DFT results

formula & symmetry & case & lab value & method & remark & result \\
\hline
Cu$_{2}$BiF$_{6}$ & C2/m, monoclinic & - & - & r2SCAN meta-GGA & may be too low, without LO-TO splitting & highest phonon frequency 472 cm-1 \\
AgMn$_{3}$B$_{4}$O$_{12}$ & R32, rhombohedral & - & - & HSE06 hybrid DFT & - & computed band gap 0.00 eV \\
Mg$_{6}$SiGe$_{3}$ & Amm2, orthorhombic & - & - & SevenNet-l3i5 (machine-learned potential) & - & volume 19.9 Å³/atom \\
trirutile zinc antimonate & - & fluorine substituting for oxygen, lattice site 8j, frac. coords. 0.3 0.3 0.33, grown under conditions where the defect forms most readily & - & r2SCAN with HSE06 band edges & further charges may be stable & formation energy with Fermi level in mid gap -0.66 eV \\
Al$_{2}$CuRh$_{3}$ & P4/mmm, tetragonal & - & - & DFT-LDA & - & density of states within about 0.4 eV of the Fermi level 0.600 states/eV per atom \\
Al$_{2}$AgNaS$_{4}$ & I-4, tetragonal & biaxial ε$_{∥}$ = -2%, (001) plane & - & HSE06 hybrid DFT & - & computed smallest direct gap 3.892 eV; energy relative to the unstrained cell 2.729 meV/atom; mean in-plane stress, positive in tension -1.002 GPa \\
TaHf$_{3}$C$_{4}$ & R-3m, rhombohedral & - & - & r2SCAN meta-GGA & - & shear modulus 213 GPa; Young's modulus 504 GPa \\
TmPt2 & Fd-3m & - & volume 17.97 Å³/atom (diffraction) & DFT (PBE) & - & volume 18.6 Å³/atom \\
RuTi$_{5}$ & P6$_{3}$/mmc, hexagonal & - & - & r2SCAN meta-GGA & - & site moments (Ru) -0.11 μB \\
Cs$_{5}$HBr$_{3}$F & Cm, monoclinic & - & - & r2SCAN meta-GGA & without LO-TO splitting & highest zone-center phonon frequency 516 cm-1 \\
Np$_{3}$CdRb$_{2}$S$_{8}$ & Cm, monoclinic & - & - & r2SCAN+rVV10 shifted to the HSE06 gap & - & computed onset above band gap 0.08 eV; onset of direct absorption at 10 per μm 2.89 eV; direct absorption at 589 nm 0.00 per μm; efficiency of an ideal solar cell 0.5 μm thick by direct absorption 13.4 % \\
CrIn$_{2}$Cl$_{2}$F$_{2}$ & P-1, triclinic & - & - & r2SCAN+U+rVV10 & - & energy above hull 48 meV/atom; density 4.35 g/cm³ \\
PbN3Cl & P2_1/m, no. 11 & - & - & r2SCAN meta-GGA & - & computed least direct gap 3.28 eV; computed band gap with spin-orbit coupling 2.60 eV \\
WC-type molybdenum monocarbide & - & +2% (0001) biaxial strain, out-of-plane dimension fixed & - & r2SCAN meta-GGA & without LO-TO splitting & highest zone-center phonon frequency 570 cm-1 \\
Sc$_{4}$BS$_{3}$ & Cmmm, orthorhombic & - & - & r2SCAN meta-GGA & - & shear modulus 75.4 GPa; Young's modulus 182 GPa; Poisson ratio 0.21; density 3.47 g/cm³; hydrostatic bulk modulus 104 GPa; universal anisotropy index 0.15 \\
K3NaZn12O14 & Pm & Li on Zn's site & - & r2SCAN+rVV10, against HSE06's band edges & - & defect's deepest level, from the nearer band edge 0.56 eV; defect's acceptor level, above the valence-band top 0.56 eV \\
YScCu2 & P4/mmm & - & - & DFT-LDA & - & density of states within about 0.2 eV of the Fermi level 0.675 states/eV per atom; mean Fermi velocity 4.299 10⁵ m/s \\
Sn$_{2}$CrCsBr$_{8}$ & P-1, triclinic & - & - & r2SCAN+U+rVV10 & - & energy above hull 22 meV/atom; density 4.45 g/cm³; formation energy with spin-orbit coupling -1.089 eV/atom \\
Co$_{8}$Ru & I4/mmm, tetragonal & - & - & SevenNet-l3i5 (machine-learned potential) & without LO-TO splitting & highest zone-center phonon frequency 266 cm-1 \\
lanthanum hydride oxide (LaHO) & P4/nmm, tetragonal & conduction electrons & - & HSE06 + spin-orbit coupling & - & Seebeck coefficient at 300 K (doping 1e+18 per cm³) -426 μV/K; Seebeck coefficient at 300 K (doping 1e+19 per cm³) -234 μV/K; Seebeck coefficient at 300 K (doping 1e+20 per cm³) -82 μV/K; Seebeck coefficient at 300 K (doping 1e+21 per cm³) -37 μV/K \\
ZnZr$_{2}$P & Amm2, orthorhombic & - & - & r2SCAN meta-GGA & - & resistivity times mean free path along worst axis 21.9 ×10⁻¹⁶ Ω m² \\
Cu3AsO4 & P-43m & - & - & r2SCAN meta-GGA & - & field gradient's asymmetry (O) 0.00; quadrupole coupling size (O) 7.40 MHz; highest NQR line (O) 2.22 MHz \\
CuAu-I ordered GaInAs$_{2}$ & P-4m2, tetragonal & carbon substituting for arsenic next to carbon substituting for arsenic, alloy in an ordered configuration & - & HSE06 hybrid DFT & shallow levels aren't counted & highest stable charge 2 e; lowest stable charge -2 e \\
Al$_{4}$Pd$_{3}$Ru & P4/mmm, tetragonal & - & - & r2SCAN meta-GGA & - & mean Bader basin volume (Ru) 22.9 Å³; mean Bader basin volume (Pd) 21.4 Å³; mean Bader basin volume (Al) 6.1 Å³ \\